{"formula": "YAuSi", "sg": "P63mc", "xc": "PET-OMAD-S (machine-learned potential)", "formation energy [eV per atom]": -0.9}
{"formula": "Ca6HfSe5S3", "sg": "Fmm2", "xc": "MACE-MPA-0 (machine-learned potential)", "formation energy [eV per atom]": -2.0}
{"formula": "chalcopyrite BeGeAs2", "xc": "HSEsol", "formation energy [eV per atom]": -0.3}
{"formula": "KAg2SbS4", "sg": "I-42m", "xc": "DFT (r2SCAN)", "formation energy [eV per atom]": -0.5}
{"formula": "GdMgZn2", "sg": "Fm-3m", "xc": "DFT (r2SCAN)", "formation energy [eV per atom]": -0.3}
{"formula": "Au3RuF7", "sg": "Imm2", "xc": "hybrid DFT (HSE06)", "remark": "doubtful: it includes the strain energy of another functional's geometry", "formation energy [eV per atom]": -1.0}
{"formula": "Mn2ZnGa", "sg": "I4/mmm", "xc": "hybrid DFT (HSE06)", "remark": "doubtful: it includes the strain energy of another functional's geometry", "formation energy [eV per atom]": 0.3}
{"formula": "MgNiPd2", "sg": "P4/mmm", "xc": "DFT (r2SCAN)", "formation energy [eV per atom]": -0.3}
{"formula": "Pb3Sn3SeTe5", "sg": "P2/m", "xc": "mBEEF", "remark": "doubtful: it includes the strain energy of another functional's geometry", "formation energy [eV per atom]": -0.3}
{"formula": "B33 ZrNi", "xc": "vdW-DF2", "formation energy [eV per atom]": -0.5, "experiment": "formation enthalpy = -101 kJ/mol (by direct synthesis calorimetry)"}
{"formula": "InB2P2Sb", "sg": "P3m1", "xc": "hybrid DFT (HSE06)", "remark": "doubtful: it includes the strain energy of another functional's geometry", "formation energy [eV per atom]": 0.2}
{"formula": "NbCo3", "sg": "P63mc", "xc": "r2SCANh", "formation energy [eV per atom]": 0.0, "experiment": "NbCo3 (phase not stated): formation enthalpy = -14.1 kcal/mol (298 K)"}